Computed values

| formula | space group | case | measured | method | remark | result |
|---|---|---|---|---|---|---|
| metallic rhodium | Fm-3m | - | volume 13.75 Å³/atom (diffraction) | DFT-PBEsol | - | volume per atom 13.5 Å³/atom |
| Cs2Mg3H8 | C2/m | - | - | DFT-r2SCAN | - | volume per atom 16.8 Å³/atom |
| CsZnBP2O8 | P-1 | 300 K | - | DFT-r2SCAN | - | cubic-to-harmonic force ratio in percent at classical thermal displacements 13 |
| Al3AsTe3 | Cm | - | - | r2SCAN and r2SCAN+rVV10 | - | maximum Pockels coefficient r_max 4.46 pm/V; (n³r)_max 95.1 pm/V; maximum n³r/ε with ε along the applied field 9.33 pm/V |
| NaUI6 | C2 | - | - | r2SCAN+U | - | Vzz at the Na nucleus -0.35 ×10²¹ V/m²; EFG asymmetry parameter η at the Na site 0.04; Na quadrupolar coupling magnitude 0.891 MHz; highest Na NQR frequency 0.446 MHz |
| edenharterite TlPbAs3S6 | - | - | - | DFT-r2SCAN | - | calculated direct gap Eg,dir with spin-orbit coupling included 1.79 eV |
| Ni2PdCu3 | R-3m | - | - | DFT-r2SCAN | - | minimum Ni–Cu interatomic distance 2.52 Å; minimum Pd–Cu interatomic distance 2.55 Å |
| La2Ir4ZnAs3 | P-4m2 | - | - | DFT-r2SCAN | - | elastic shear modulus 62.1 GPa; Young's modulus E 165 GPa; Poisson's ratio ν 0.33; mass density 12 g/cm³; bulk modulus of elasticity 163 GPa; elastic anisotropy index Aᵁ 0.14 |
| LaY7O12 | C2/c | Ni(Y) defect, at (0.22, 0.25, 0.72), Wyckoff 8f | - | r2SCAN with HSE06 band edges | further charges may be stable | Ec − ε(2+/3+) 5.12 eV; ε(+/2+) − Ev 0.97 eV; Ec − ε(+/2+) 4.60 eV; ε(0/+) − Ev 1.09 eV; Ec − ε(0/+) 4.47 eV |
| Ti2Pt2AlSb | I-42d | - | - | r2SCAN + spin-orbit coupling | - | hole-band spin splitting 0.00 meV; spin splitting ΔCB 0.00 meV |
| RaCaSe2 | R-3m | cell parameters taken from RaPbSe2 | - | DFT-r2SCAN | without LO-TO splitting | top zone-centre optical mode 184 1/cm |
| La8Zn2Si | C2/m | - | - | DFT-r2SCAN | - | unscreened Drude plasma energy 2.19 eV; minimum unscreened ħω_p over polarizations 1.95 eV; lowest plasmon energy ħω_pl 11.19 eV; Q_LSP (−ε′/ε″) at 633 nm 0.41; solar absorptance of an opaque sample 33 %; visible transmittance T_vis at a film thickness of 10 nm 20 % |
| La2CoIn8 | P4/mmm | - | - | PET-OMat-S (machine-learned potential) | - | lowest optical-branch frequency at the BZ center (negative for an imaginary mode) 43.68 1/cm |
| Pu(IO3)4 | P42/n | (110)-oriented surface, O-terminated, with I2O2 beneath, from the bulk band edges | - | DFT-HSE06 | - | surface ionisation energy 8.97 eV |
| Ca2Ge2Bi | Cmmm | - | - | r2SCAN+rVV10 | - | ρλ along the worst axis 22.1 ×10⁻¹⁶ Ω m² |
| La2GeI2 | R-3m | - | - | r2SCAN+rVV10 | - | occupied Ge 4p band center relative to the valence band maximum -0.53 eV; iodine 5p occupation number per atom 5.3; occupied I 5p band center relative to the valence band maximum -3.06 eV |